First-principles data

PBEsol, at 300 K with vibrations predicts that rhombohedral B2 Ba1 O6 Zr1 [R-3] has a V(300 K) from PBEsol including phonons of 13.08 Å3/atom. As measured, B2 Ba1 O6 Zr1 (R3c) has a volume of 13.07 Å³/atom (diffraction). r²SCAN predicts that BaCu2ZrSe4 [P2/c] has a calculated smallest direct band-gap energy Eg,dir of 1.69 eV.